- UCoAs₂ (P4/nmm): r2SCAN total magnetic moment per atom 0.1 μB/atom [measured: saturation moment per atom = 0.45 μB]